DFT results

When orthorhombic CrVO5 (Pnma) is calculated with r2SCAN+U (remark: without LO-TO splitting), the highest phonon wavenumber at q = 0 (without LO–TO splitting) is 1023 cm-1.
We ran DFT-r2SCAN on BeZn4S3Te2 (R3m) (-1% biaxial strain in the (10-10) plane) (remark: without LO-TO splitting) and found that its highest phonon wavenumber at q = 0 (without LO–TO splitting) is 518 cm-1.
We ran SevenNet-0 (machine-learned potential) on cubic ScMnCo4 (F-43m) (remark: without LO-TO splitting) and found that its highest phonon wavenumber at q = 0 (without LO–TO splitting) is 379 cm-1.
We ran DFT-PBEsol on orthorhombic NbTaMo4 (Cmm2) (remark: without LO-TO splitting) and found that its highest phonon wavenumber at q = 0 (without LO–TO splitting) is 259 cm-1.
When rhombohedral InGa3Sb2As2 (R3m) is calculated with DFT-PBEsol (remark: without LO-TO splitting), the highest phonon wavenumber at q = 0 (without LO–TO splitting) is 251 cm-1.
When tetragonal SrGa3Al4 (P4/mmm) is calculated with PET-OMat-S (machine-learned potential) (remark: without LO-TO splitting), the highest phonon wavenumber at q = 0 (without LO–TO splitting) is 304 cm-1.
We ran DFT-HSE06 on tetragonal Ba3BeN2Se (P4/mmm) (remark: without LO-TO splitting) and found that its highest phonon wavenumber at q = 0 (without LO–TO splitting) is 1145 cm-1.
When Ru2NiAl4 (R-3m) is calculated with DFT-HSE06 (remark: without LO-TO splitting), the highest phonon wavenumber at q = 0 (without LO–TO splitting) is 386 cm-1.
We ran SevenNet-0 (machine-learned potential) on rhombohedral GeSi6C6Sn (R3m) (remark: without LO-TO splitting) and found that its highest phonon wavenumber at q = 0 (without LO–TO splitting) is 841 cm-1.
When tetragonal Ba2Mg2As2O (I4/mmm) is calculated with DFT-PBEsol (remark: without LO-TO splitting), the highest phonon wavenumber at q = 0 (without LO–TO splitting) is 384 cm-1.
When hexagonal Y3AgZn3Si2 (P-62m) is calculated with DFT-PBEsol (remark: without LO-TO splitting), the highest phonon wavenumber at q = 0 (without LO–TO splitting) is 313 cm-1.
When monoclinic Cs2HfBr2I4 (C2/m) is calculated with DFT-PBEsol (remark: without LO-TO splitting), the highest phonon wavenumber at q = 0 (without LO–TO splitting) is 199 cm-1.
We ran DFT-PBEsol on hexagonal ZrTaAlC (P-6m2) (remark: without LO-TO splitting) and found that its highest phonon wavenumber at q = 0 (without LO–TO splitting) is 634 cm-1.
When MgYAuGa (F-43m) (+2% uniaxial strain along [110], other dimensions held) is calculated with DFT-PBEsol (remark: without LO-TO splitting), the highest phonon wavenumber at q = 0 (without LO–TO splitting) is 215 cm-1.
When monoclinic Cs3Nb2S11 (C2/c) is calculated with DFT-PBEsol (remark: without LO-TO splitting), the highest phonon wavenumber at q = 0 (without LO–TO splitting) is 521 cm-1.
When SiTe (Cmc21) is calculated with rev-vdW-DF2 (remark: without LO-TO splitting), the highest phonon wavenumber at q = 0 (without LO–TO splitting) is 497 cm-1.
When MgMoN2 (P63/mmc) is calculated with DFT-r2SCAN (remark: without LO-TO splitting), the highest phonon wavenumber at q = 0 (without LO–TO splitting) is 794 cm-1.
We ran DFT (LDA) on monoclinic Pb2HgS2Br2 (C2/m) (remark: doubtful: it relaxed to a cell whose proportions differ from the given one's by over 8%; without LO-TO splitting) and found that its highest phonon wavenumber at q = 0 (without LO–TO splitting) is 354 cm-1.
Measurements on ZnWO4 (P2/c) find a highest zone-centre phonon of 908 cm⁻¹ (wolframite, monoclinic, powder, 300 K, Raman scattering). When monoclinic ZnWO4 is calculated with DFT-PBE (remark: without LO-TO splitting), the highest phonon wavenumber at q = 0 (without LO–TO splitting) is 861 cm-1.
We ran PET-OMat-S (machine-learned potential) on orthorhombic Ir6Zn3ZrAl2 (Immm) ((100)-plane biaxial strain: -0.75%) (remark: without LO-TO splitting) and found that its highest phonon wavenumber at q = 0 (without LO–TO splitting) is 327 cm-1.
When monoclinic Ca2Ag3RuO6 (C2/m) is calculated with DFT-r2SCAN (remark: without LO-TO splitting), the highest phonon wavenumber at q = 0 (without LO–TO splitting) is 655 cm-1.
When orthorhombic YSc4GaN6 (Pmmm) is calculated with PET-OMAD-S+D3(BJ) (machine-learned potential) (remark: without LO-TO splitting), the highest phonon wavenumber at q = 0 (without LO–TO splitting) is 671 cm-1.
Experimentally, SiC (3-layer polytype, F-43m) has a highest zone-centre phonon of 795 cm⁻¹ (Raman). We ran r2SCAN+D3(BJ) on orthorhombic SiC (Cmmm) (remark: doubtful: the k-mesh, or the interpolation on it, may be too coarse; without LO-TO splitting) and found that its highest phonon wavenumber at q = 0 (without LO–TO splitting) is 1442 cm-1.
We ran rVV10 on trigonal HfZrS3Te (P3m1) ((0001)-plane biaxial strain: +1.5%) (remark: without LO-TO splitting) and found that its highest phonon wavenumber at q = 0 (without LO–TO splitting) is 303 cm-1.